{"formula": "FeCoB", "sg": "P4/mbm", "xc": "r²SCAN", "magnetic moment [μB per atom]": 1.2}
{"formula": "CuVMoTeO8", "sg": "P-1", "xc": "r²SCAN", "magnetic moment [μB per atom]": 0.0}
{"formula": "Sc3Tc", "sg": "P6_3/mmc", "xc": "r²SCAN", "magnetic moment [μB per atom]": 0.0}
{"formula": "K2PaNpN4", "sg": "P2/m", "xc": "r²SCAN", "magnetic moment [μB per atom]": 0.2}
{"formula": "HfCo2P2", "sg": "I4/mmm", "xc": "r²SCAN", "magnetic moment [μB per atom]": 0.0}
{"formula": "ordered Sr0.5Ca0.5N2", "sg": "C2", "xc": "r²SCAN", "magnetic moment [μB per atom]": 0.0}
{"formula": "Ti5Ga2Si", "sg": "I4/mcm", "xc": "r²SCAN", "magnetic moment [μB per atom]": 0.5}
{"formula": "RaLa2Fe2O7", "sg": "I4/mmm", "xc": "r2SCAN+U", "magnetic moment [μB per atom]": 0.0}
{"formula": "VMnAl2", "sg": "P4/mmm", "case": "+1.5% biaxial strain in the (001) plane", "xc": "PBEsol", "magnetic moment [μB per atom]": 0.5}
{"formula": "Bi2GeTe4", "sg": "R-3m", "xc": "r2SCAN+rVV10", "magnetic moment [μB per atom]": 0.0}
{"formula": "Rb3ReH6", "sg": "Fm-3m", "case": "on the lattice of Cs3ReH6", "xc": "SCAN+rVV10", "magnetic moment [μB per atom]": 0.2}
{"formula": "RbTl2V3F12", "sg": "R-3m", "xc": "r2SCAN+U", "magnetic moment [μB per atom]": 0.3}
{"formula": "SrScSi4N7", "sg": "P6_3mc", "xc": "r²SCAN", "magnetic moment [μB per atom]": 0.0}
{"formula": "Fe7Ni3", "sg": "C2/m", "case": "+2% uniaxial strain along [001]", "experiment": "unstrained Fe0.7Ni0.3 (alloy): saturation moment per atom = 2.272 μB (2 K, mean moment, mainly bcc with minor fcc before annealing)", "xc": "PBEsol", "magnetic moment [μB per atom]": 1.8}
{"formula": "Ba2FeMoO6", "sg": "Immm", "experiment": "Ba2FeMoO6 (Fm-3m): saturation moment per atom = 0.37 μB (polycrystal, 8 K, SQUID magnetometry)", "xc": "r2SCAN+U", "magnetic moment [μB per atom]": 0.0}
{"formula": "Cu2ZnO4", "sg": "Fd-3m", "xc": "r²SCAN", "magnetic moment [μB per atom]": 0.6}
{"formula": "In2AsP", "sg": "Pmn21", "xc": "HSE06", "magnetic moment [μB per atom]": 0.0}
{"formula": "ScFe2Pd9", "sg": "P4/mmm", "xc": "r²SCAN", "magnetic moment [μB per atom]": 0.7}
{"formula": "LiSc2OsO6", "sg": "P2_1/c", "xc": "HSE06", "magnetic moment [μB per atom]": 0.3}
{"formula": "ScHfNi10", "sg": "Pmmm", "xc": "r²SCAN", "magnetic moment [μB per atom]": 0.3}
{"formula": "Fe3Co4Ir", "sg": "P4/mmm", "xc": "r²SCAN", "magnetic moment [μB per atom]": 2.2}
{"formula": "W2Mo", "sg": "Cmcm", "xc": "r²SCAN", "magnetic moment [μB per atom]": 0.0}
{"formula": "BaRh", "sg": "R-3m", "xc": "r2SCAN+rVV10", "magnetic moment [μB per atom]": 0.4}
{"formula": "Na2HgTe2", "sg": "I-42d", "xc": "r2SCAN+rVV10", "magnetic moment [μB per atom]": 0.0}
{"formula": "Pa2Se4I", "sg": "Ima2", "xc": "r2SCAN+rVV10", "magnetic moment [μB per atom]": 0.1}
{"formula": "VCuSi", "sg": "P-62m", "xc": "r²SCAN", "magnetic moment [μB per atom]": 0.6}
{"formula": "Ru3IrO8", "sg": "Immm", "xc": "r²SCAN", "magnetic moment [μB per atom]": 0.0}
{"formula": "K2NpTe3", "sg": "C2/m", "xc": "r2SCAN+rVV10", "magnetic moment [μB per atom]": 0.0}
{"formula": "CuNi7Ta16O48", "sg": "P-1", "xc": "r2SCAN+U", "remark": "the magnetic order is undecided", "magnetic moment [μB per atom]": 0.0}
{"formula": "CuAl2O4 spinel", "case": "-1% uniaxial strain along [111]", "xc": "PBEsol", "magnetic moment [μB per atom]": 0.1}
{"formula": "Ir2Au3", "sg": "P2_1/c", "xc": "r²SCAN", "magnetic moment [μB per atom]": 0.0}
{"formula": "SrLaRu2O6", "sg": "Pmn21", "xc": "r²SCAN", "magnetic moment [μB per atom]": 0.3}